DFT results

Task: estimate the DFT (r2SCAN) result for Y6TeS12 in R-3.
Answer: energy above the convex hull 85 meV per atom, E_coh per atom 5.10 eV per atom, DOS at EF 0.15 per eV per atom, band-structure Sommerfeld coefficient γ_band 6.6 mJ/(mol K²), density ρ 3.82 g/cm3 and ΔEf with SOC -1.814 eV per atom

Q: What does DFT (r2SCAN) give for Cu2SnS3 in Cc?
A: The energy above the convex hull is 19 meV per atom, the E_coh per atom is 3.74 eV per atom, the DOS at EF is 0.006 per eV per atom, the band-structure Sommerfeld coefficient γ_band is 0.078 mJ/(mol K²), the density ρ is 4.74 g/cm3 and the ΔEf with SOC is -0.419 eV per atom.
Measurements on it find a density of 4.708 g/cm³ (monoclinic, single crystal, X-ray density) and a formation enthalpy of -264 kJ/mol (from its formation enthalpy from sulphides).

Q: What does r2SCAN+rVV10 give for Se53S26Ge13Te8 glass (remark: a learned potential made the glass)?
A: The vibrational contribution to the entropy at 300 K is 4.81 k_B per atom and the zero-point energy per atom is 30.5 meV per atom.

Q: What does DFT (r2SCAN) give for RhZn6 in Fm-3m?
A: The energy above the convex hull is 45 meV per atom, the E_coh per atom is 2.25 eV per atom, the DOS at EF is 0.30 per eV per atom, the band-structure Sommerfeld coefficient γ_band is 4.90 mJ/(mol K²) and the density ρ is 7.90 g/cm3.

Q: What does DFT (r2SCAN) give for ordered Mg0.5Zn0.5Zr in Cm, monoclinic?
A: The energy above the convex hull is 96 meV per atom, the E_coh per atom is 3.72 eV per atom, the DOS at EF is 0.80 per eV per atom, the band-structure Sommerfeld coefficient γ_band is 3.78 mJ/(mol K²) and the density ρ is 5.59 g/cm3.

Task: estimate the PBEsol+DMFT result for Co7Ga3 in C2/m, monoclinic.
Answer: Sommerfeld constant 138.4 mJ/(mol K²)

Q: What does DFT (r2SCAN) give for YCuSn in Pnma, orthorhombic?
A: The energy above the convex hull is 40 meV per atom, the E_coh per atom is 4.40 eV per atom, the DOS at EF is 0.30 per eV per atom, the band-structure Sommerfeld coefficient γ_band is 2.10 mJ/(mol K²), the density ρ is 7.01 g/cm3 and the ΔEf with SOC is -0.642 eV per atom.

Q: What does PBEsol+DMFT give for Co2Zn2Ge in P-3m1, trigonal?
A: The Sommerfeld constant is 8.090 mJ/(mol K²).